First-principles data

[r2SCAN meta-GGA] Al1 Ga1 S4 Zn1 [#82]: heat capacity Cv at 50 K = 33.6 J/(mol K), heat capacity Cv at 100 K = 78.4 J/(mol K), heat capacity Cv at 200 K = 131.6 J/(mol K), heat capacity Cv at 298 K = 151.9 J/(mol K), heat capacity Cv at 600 K = 168.7 J/(mol K), heat capacity Cv at 1000 K = 172.2 J/(mol K)
[r2SCAN+rVV10] amorphous Hf77Al15Zr8 oxynitride with 22% N (remark: a learned potential made the glass): vibrational entropy S_vib at 300 K = 2.33 k_B per atom, vibrational zero-point energy = 70.7 meV/atom
[PBEsol+DMFT] Cr1 Rh6 Ru2 [#12], +2.4% biaxial strain in the (001) plane: Sommerfeld constant = 31.410 mJ/(mol K²)
[PBEsol, harmonic, at constant volume] C4 Hf1 Nb3 [#221]: harmonic lattice specific heat at 298 K computed with the PBEsol functional = 147.2 J/(mol K)
[r2SCAN+rVV10] Br6 Ir1 Na2 [#162]: hull distance = 50 meV/atom, cohesive energy = 3.00 eV atom⁻¹, D(EF) = 0.45 per eV per atom, band-structure Sommerfeld coefficient γ_band = 9.63 mJ/(mol K²), calculated density = 4.63 g/cm^3, formation enthalpy with spin-orbit coupling = -0.931 eV atom⁻¹
[r2SCAN meta-GGA] SrAl2O4 [P63]: mean atomic volume Vat (T = 300 K) = 13.87 Å³ per atom, density at 300 K = 3.52 g/cm^3, static bulk modulus = 87 GPa, volumetric elastic modulus at 0 K = 85 GPa, volumetric elastic modulus at 300 K = 84 GPa, isobaric heat capacity at 300 K = 122.5 J/(mol K) [observed: volume 13.96 Å³/atom (diffraction); SrAl2O4 (P21): heat capacity 119.03 J/(mol K) (298 K)]
[r2SCAN meta-GGA] Hf2ZrN2 [R-3m]: hull distance = 0.0 meV/atom, cohesive energy = 7.21 eV atom⁻¹, D(EF) = 0.27 per eV per atom, band-structure Sommerfeld coefficient γ_band = 3.20 mJ/(mol K²), calculated density = 11.24 g/cm^3, formation enthalpy with spin-orbit coupling = -1.616 eV atom⁻¹
[r2SCAN+rVV10] Cd2 Cs2 Sr1 Te4 [#12]: lattice vibrational entropy at 50 K = 106.2 J/(mol K), lattice vibrational entropy at 100 K = 225.9 J/(mol K), lattice vibrational entropy at 200 K = 369.9 J/(mol K), lattice vibrational entropy at 298 K = 457.2 J/(mol K), lattice vibrational entropy at 600 K = 612.9 J/(mol K), lattice vibrational entropy at 1000 K = 727.2 J/(mol K)
[r2SCAN meta-GGA] Ag2 O3 Te1 [#14]: heat capacity Cv at 50 K = 55.2 J/(mol K), heat capacity Cv at 100 K = 86.4 J/(mol K), heat capacity Cv at 200 K = 115.2 J/(mol K), heat capacity Cv at 298 K = 129.0 J/(mol K), heat capacity Cv at 600 K = 143.4 J/(mol K), heat capacity Cv at 1000 K = 147.0 J/(mol K)
[r2SCAN meta-GGA] La8IrCu2 [C2/m]: hull distance = 41 meV/atom, cohesive energy = 4.43 eV atom⁻¹, D(EF) = 0.81 per eV per atom, band-structure Sommerfeld coefficient γ_band = 20.9 mJ/(mol K²), calculated density = 7.28 g/cm^3, formation enthalpy with spin-orbit coupling = -0.212 eV atom⁻¹
[PBEsol+DMFT] Co6 Ir1 Ni5 [#65], +4.5% uniaxial strain along [001]: Sommerfeld constant = 282.8 mJ/(mol K²)
[r2SCAN meta-GGA] TiCuGe [Pnma]: lattice vibrational entropy at 50 K = 6.3 J/(mol K), lattice vibrational entropy at 100 K = 25.5 J/(mol K), lattice vibrational entropy at 200 K = 62.7 J/(mol K), lattice vibrational entropy at 298 K = 89.4 J/(mol K), lattice vibrational entropy at 600 K = 139.5 J/(mol K), lattice vibrational entropy at 1000 K = 177.3 J/(mol K)
[r2SCAN meta-GGA] Pd20Sb7 with Cu on 8 of 20 Pd sites and In on 1 of 7 Sb sites (remark: it fails the test of stability): volume change on formation from the elements = -12.30 %, formation enthalpy = -0.2823 eV/atom, energy above the convex hull of competing phases = 0.0489 eV/atom
[r2SCAN meta-GGA] Ni13In9 alloyed with Co at 1 of 13 Ni positions: volume change on formation from the elements = -14.20 %, formation enthalpy = -0.1018 eV/atom, energy above the convex hull of competing phases = 0.0802 eV/atom
[r2SCAN meta-GGA] Al1 Cu4 Pd5 [#123]: hull distance = 33 meV/atom, cohesive energy = 4.31 eV atom⁻¹, D(EF) = 0.25 per eV per atom, band-structure Sommerfeld coefficient γ_band = 5.8 mJ/(mol K²), calculated density = 10.12 g/cm^3
[r2SCAN+rVV10] Ag2 In2 Se1 Te3 [#5]: heat capacity Cv at 50 K = 102.4 J/(mol K), heat capacity Cv at 100 K = 159.2 J/(mol K), heat capacity Cv at 200 K = 187.2 J/(mol K), heat capacity Cv at 298 K = 193.6 J/(mol K), heat capacity Cv at 600 K = 198.4 J/(mol K), heat capacity Cv at 1000 K = 199.2 J/(mol K)